Simulation summary

With DFT (PBEsol), we obtain for Y2Zr2ZnCd3 (I4mm) a calculated band gap E<sub>g</sub> of 0.0 eV. When unstrained CdS (wurtzite, P63mc) is measured, the band gap is 2.41 eV (direct). With DD-r²SCANH, we obtain for hexagonal cadmium sulphide (uniaxially strained by -0.5% along [1-100]) a calculated band gap E<sub>g</sub> of 2.5 eV. With hybrid DFT (HSE06), we obtain for the rubidium copper phosphide Rb<sub>2</sub>CuP (No. 63) a calculated band gap E<sub>g</sub> of 1.9 eV. With BEEF-vdW, we obtain for Zr4S3SeTe4 (P3m1) (on the lattice of Sn4S3SeTe4) (remark: doubtful: it relaxed to a cell whose proportions differ from the given one's by over 8%) a calculated band gap E<sub>g</sub> of 0.1 eV. Calculations on sodium trisulfide (No. 15) with hybrid DFT (HSE06) yield a calculated band gap E<sub>g</sub> of 2.1 eV. With hybrid DFT (HSE06), we obtain for VNbAs<sub>2</sub>P<sub>2</sub> (No. 8) (at the lattice parameters of TaNbAs<sub>2</sub>P<sub>2</sub>) a calculated band gap E<sub>g</sub> of 0.0 eV. Calculations on InAl<sub>3</sub>P<sub>3</sub>As (No. 25) with r²SCAN+D3(BJ) yield a calculated band gap E<sub>g</sub> of 1.7 eV. Experimentally, In4Te3 (Pnnm) has a band gap of 0.46 eV. Calculations on In4Te3 (Pnnm) with hybrid DFT (HSE06) yield a calculated band gap E<sub>g</sub> of 0.5 eV. With hybrid DFT (HSE06), we obtain for FrVS2 (C2/c) a calculated band gap E<sub>g</sub> of 1.6 eV. With hybrid DFT (HSE06), we obtain for Sr<sub>2</sub>Eu<sub>2</sub>As<sub>2</sub>O (No. 139) a calculated band gap E<sub>g</sub> of 0.6 eV. Experimentally, PbS (NaCl type, Fm-3m) at ambient pressure has a band gap of 0.42 eV. With vdW-DF3-opt1, we obtain for PbS (Pm-3m) (at 3 GPa) a calculated band gap E<sub>g</sub> of 0.0 eV. Calculations on Mo<sub>7</sub>Ru intermetallic (No. 229) (at the lattice parameters of V<sub>7</sub>Ru) with hybrid DFT (HSE06) yield a calculated band gap E<sub>g</sub> of 0.0 eV.